Simulation summary

Calculations on Sm2Ti2O5S2 (space group I4/mmm) with r²SCANh yield an a of 3.807 angstrom and a unit-cell edge length c of 23.101 angstrom. In the lab, Sm2Ti2O5S2 (I4/mmm) shows a = 3.819, c = 22.964 Å (diffraction).
Calculations on Fe3Pb (space group P6_3/mmc) with DFT-r2SCAN yield an a of 5.707 angstrom, a unit-cell edge length c of 4.348 angstrom, a density of 10.15 g/cm^3 and an average distance from each atom to its closest neighbor of 2.555 angstrom.
Calculations on Zr2Si2TeSe (space group P4mm) with DFT-r2SCAN yield an a of 3.631 angstrom, a unit-cell edge length c of 9.512 angstrom, a density of 5.895 g/cm^3, an average distance from each atom to its closest neighbor of 2.734 angstrom, a smallest first-neighbour distance of zirconium of 2.771 angstrom and a maximum first-shell bond length around zirconium of 2.927 angstrom.
With r²SCAN+D3(BJ), we obtain for TaSn3Se8 (space group P-3m1) an a of 3.745 angstrom and a unit-cell edge length c of 24.92 angstrom.
Calculations on SrCu2TiS4 (space group I222) (at 3 GPa) with DFT-r2SCAN yield an a of 6.027 angstrom, a lattice constant b of 6.839 angstrom, a unit-cell edge length c of 7.707 angstrom, a density of 4.086 g/cm^3, an average distance from each atom to its closest neighbor of 2.318 angstrom and a Sr-site bond length averaged over the 8 nearest neighbours of 3.075 angstrom.
Calculations on a zinc atom occupying a silver lattice site (Zn(Ag)) in monoclinic silver(I) carbonate (1 out of 12) with DFT-r2SCAN yield an a of 3.183 angstrom, a lattice constant b of 9.748 angstrom, a unit-cell edge length c of 4.860 angstrom, an average nearest-neighbor distance at the 3-coordinate dopant site of 2.022 angstrom and an atomic volume change ΔΩ/Ω0 of 0.034 %.
With r²SCAN+D3(BJ), we obtain for Zr3SeTe5 (space group P3m1) (+1.6% isotropic strain within the (0001) plane) an a of 4.013 angstrom, a unit-cell edge length c of 19.81 angstrom, a density of 5.956 g/cm^3, an average distance from each atom to its closest neighbor of 2.867 angstrom, a smallest first-neighbour distance of zirconium of 2.710 angstrom and a maximum first-shell bond length around zirconium of 2.935 angstrom.
Calculations on hedenbergite (CaFeSi2O6) with HSE06+D3 yield an a of 9.786 angstrom, a lattice constant b of 8.952 angstrom, a unit-cell edge length c of 5.209 angstrom and a unit-cell angle β of 104.43 °. Measurements on it find a = 9.851, b = 9.021, c = 5.252 Å (powder XRD, on the paper's own axes).